{"compound": "trigonal TlMnAsI6", "space_group": "P312, trigonal", "method": "r2SCAN+U+rVV10 shifted to the HSE06 gap", "refractive index at 589 nm (across c)": 2.90, "refractive index at 589 nm (along c)": 2.85}
{"compound": "Ca4YO(BO3)3", "space_group": "Cm", "method": "r2SCAN", "calculated least direct gap [eV]": 5.14}
{"compound": "Nd2Fe15Al2", "space_group": "R-3m", "system": "double counting: fixed, bands: r2scan, kelvin: 300", "method": "r2SCAN+DMFT at 300 K with a fixed double counting", "remark": "4f levels left out", "magnetic ions' share of the states at the poorer edge of the gap by DMFT, taken as 0 if there is no gap or a wide band sets it [%]": 0.00}
{"compound": "monoclinic C11H12Cl4CuN2", "space_group": "C2/c, monoclinic", "method": "r2SCAN+rVV10", "magnetisation [T]": 0.034}
{"compound": "monoclinic ScSeS", "space_group": "C2/m, monoclinic", "system": "at 600 K", "method": "r2SCAN", "median free path (heat carriers) [nm]": 11, "median speed (heat carriers) [km/s]": 2.4, "median lifetime (heat carriers) [ps]": 5.1}
{"compound": "triclinic C6H3F5O3Se", "space_group": "P-1, triclinic", "system": "at 0.5 GPa", "method": "HSE06+D3(BJ)", "calculated smallest direct gap [eV]": 4.822}
{"compound": "L12 Cu3Al", "system": "pH: 7", "method": "a Pourbaix diagram (r2SCAN, with tabulated energies of ions and oxides)", "driving force to decompose in water at pH 7 and 1.23 V [eV per atom]": 2.88, "share of its atoms other than O and H that dissolve or leave as gas at pH 7 and 1.23 V [%]": 0.00, "volume of the solids with oxygen that it turns into at pH 7 and 1.23 V, over its own": 2.3}
{"compound": "HfTiMoCo", "space_group": "P4mm", "method": "r2SCAN", "remark": "metallic, and in good metals electrons carry most of the heat", "bulk over shear modulus": 2.64, "longitudinal sound speed [km/s]": 4.90, "transverse sound speed [km/s]": 2.46, "mean sound speed [km/s]": 2.76, "Debye temperature [K]": 327, "minimum lattice thermal conductivity [W/(m K)]": 0.87}
{"compound": "monoclinic AuSbTe", "space_group": "C2/c, monoclinic", "system": "temperature: 600, bands: hse06, carriers: holes, doping: 19", "method": "strained cells' levels (r2SCAN, without spin-orbit coupling)", "holes' deformation potential [eV]": 2.7}
{"compound": "AgRh(SO4)2", "space_group": "C2/m", "system": "holes", "method": "r2SCAN + SOC", "Seebeck coefficient at 900 K (doping 1e+18 per cm³) [μV/K]": 774, "Seebeck coefficient at 900 K (doping 1e+19 per cm³) [μV/K]": 584, "Seebeck coefficient at 900 K (doping 1e+20 per cm³) [μV/K]": 386, "Seebeck coefficient at 900 K (doping 1e+21 per cm³) [μV/K]": 187}
{"compound": "tetragonal Ba3TiO5", "space_group": "I4/mcm, tetragonal", "system": "(100) slab, top layer Ba, then 2 O", "method": "r2SCAN", "tensile surface stress averaged over directions [N/m]": 0.5}
{"compound": "cubic CsLiTeO4", "space_group": "F-43m, cubic", "method": "HSE06+BSE", "binding energy of the lowest direct exciton [eV]": 2.529, "energy of the lowest bright exciton [eV]": 3.464}